{"compound": "YScSe2", "space_group": "P4/mmm, no. 123", "method": "PBEsol", "K_0 [GPa]": 88}
{"compound": "NbV2S", "space_group": "Cmcm, no. 63", "method": "r²SCAN", "K_0 [GPa]": 214}
{"compound": "B5N4P", "space_group": "Imm2, no. 44", "method": "PET-MAD-S 1.6 (machine-learned potential)", "K_0 [GPa]": 303}
{"compound": "jarosite-type NaV3(SO4)2(OH)6", "method": "r2SCAN+U", "K_0 [GPa]": 61}
{"compound": "Sc3O4At", "space_group": "P4/mmm", "method": "PET-MAD-S 1.6 (machine-learned potential)", "K_0 [GPa]": 83}
{"compound": "Ni5Al3", "space_group": "Cmmm", "method": "r²SCAN", "K_0 [GPa]": 188}
{"compound": "Ti5Co4In", "space_group": "P4/mmm, no. 123", "method": "r²SCAN", "K_0 [GPa]": 137}
{"compound": "Mg4CdS5", "space_group": "I-4m2", "method": "r²SCAN", "K_0 [GPa]": 60}
{"compound": "InGaNSb", "space_group": "Pmn21, no. 31", "method": "PBEsol", "K_0 [GPa]": 78}
{"compound": "Ba3TiIr2O9", "space_group": "P63/mmc, no. 194", "method": "r²SCAN", "K_0 [GPa]": 151}
{"compound": "GaAl2PAs2", "space_group": "Imm2, no. 44", "method": "PET-OMAD-S (machine-learned potential)", "K_0 [GPa]": 71}
{"compound": "SrRuF6", "space_group": "P-1, no. 2", "method": "r²SCAN", "K_0 [GPa]": 51}
{"compound": "Yb2ScTaO6", "space_group": "R3, no. 146", "method": "r²SCAN", "K_0 [GPa]": 166}
{"compound": "Sc2TiN3", "space_group": "C2/m", "method": "r²SCAN", "K_0 [GPa]": 240}
{"compound": "NbCr2", "space_group": "P63/mmc, no. 194", "experiment": "NbCr2 (Fd-3m): bulk modulus 229.4 GPa (experiment quoted from Chu et al. 1995)", "method": "r²SCAN", "K_0 [GPa]": 235}
{"compound": "W5TaAl2", "space_group": "P-4m2, no. 115", "method": "PET-OMAD-S (machine-learned potential)", "K_0 [GPa]": 233}